According to r²SCAN, Tl2MgSiS4 (I-42m) (in the K2MgSiS4 lattice) has a lowest optical phonon at the zone centre (negative if imaginary) of 16.48 cm⁻¹.
At the r2SCAN with HSE06 band edges level, interstitial In in AuInS (P21/c) (in the growth that favours it most) shows a formation energy with Fermi level in mid gap of 1.77 eV.
At the r2SCAN+rVV10 with HSE06 band edges level, a selenium-on-chlorine antisite (Se_Cl) in AgBi2Se3Cl (P2_1/m) shows a transition level above valence band (0/-1) of 0.00 eV and a transition level below conduction band (0/-1) of 1.10 eV.
According to r²SCAN, Al2CTe (I-42d) (remark: without LO-TO splitting) has a highest zone-center phonon frequency of 713 cm⁻¹.
According to r²SCAN, CaNb2O6 (C2/m) has a static dielectric constant of 15. Measurements on CaNb2O6 (Pbcn) find a static permittivity of 18.1 (powder, microwave dielectric measurement).
According to MACE-MPA-0 (machine-learned potential), TaMo2 (P63/mmc) has an elastic constant C44 of 39.12 GPa, a Poisson's ratio (Hill average) of 0.393, a longitudinal speed of sound in a polycrystal of 4.883 km/s, a transverse speed of sound in a polycrystal of 2.053 km/s and an elastic Debye temperature of 270.4 K.
According to r2SCAN+rVV10, P-4m2 Si3Ge(112) [diamond structure (110)] on Fm-3m CsH(110) has a work of separation of 1.08 J/m², a shortest distance across of 1.52 Å and an interface dipole of 3.41 eV.
According to r2SCAN+U, MgV2O4 (I4_1/a) has a largest atomic moment of 1.51 μB, a magnetisation of 0.00 T and a lead of parallel spins over the best other order of -24 meV per magnetic atom. In experiments on MgV2O4 (tetragonally distorted spinel, I-4m2), the ordered moment is 0.47 μB (for V, neutron diffraction).
According to r²SCAN, La3Si2O8Cl (C2/c) (600 K) has a median free path (heat carriers) of 2.0 nm, a median speed (heat carriers) of 2.2 km/s and a median lifetime (heat carriers) of 1.1 ps.
According to SevenNet-l3i5 (machine-learned potential), WO3 (Pm-3m) (+1.2% biaxial strain in the (111) plane) has a volume of 15 Å³ per atom. Experimentally, unstrained WO3 (P21/c) has a volume of 13.24 Å³/atom (diffraction).
At the HSE06 level, LuS2 (P2_1/c) shows a calculated band gap of 1.2 eV.
At the vdW-DF2 level, the (110) surface of ScNbO4 (C2/c) (9.0 Å film) shows a calculated smallest direct gap of 3.118 eV. In experiments on bulk ScNbO4 (monoclinic wolframite-type, P2/c), the band gap is 4.8 eV (powder, UV-vis diffuse reflectance).
At the PBEsol+DMFT at 600 K with a fixed double counting, paramagnetic level, Lu3Fe2Si3 (Cmcm) shows a paramagnet's gap by DMFT of 0.0 eV, a mass enhancement by DMFT of 1.38, an electronic heat capacity coefficient γ by DMFT, per formula unit of 12.2 mJ/(mol K²), a largest instantaneous local moment along one axis by DMFT of 1.85 μB and a lasting local moment by DMFT of 0.45 μB.
According to r²SCAN, LaFeRuP2 (I-4m2) (remark: metallic, and in good metals electrons carry most of the heat) has a bulk over shear modulus of 1.65, a longitudinal sound speed of 5.19 km/s, a transverse sound speed of 3.00 km/s, a mean sound speed of 3.33 km/s, a Debye temperature of 386 K and a minimum lattice thermal conductivity of 0.94 W/(m K).
According to r2SCAN+rVV10, Ba2ZnGa (R3m) has an elastic constant (C11) of 35.9 GPa, an elastic constant (C12) of 9.7 GPa, an elastic constant (C13) of 10.0 GPa, an elastic constant (C33) of 20.3 GPa, an elastic constant (C44) of 0.6 GPa and an elastic constant (C14) of 1.7 GPa.
According to r²SCAN, Sr2FeN2 (P-1) has a formation energy of -0.7 eV per atom.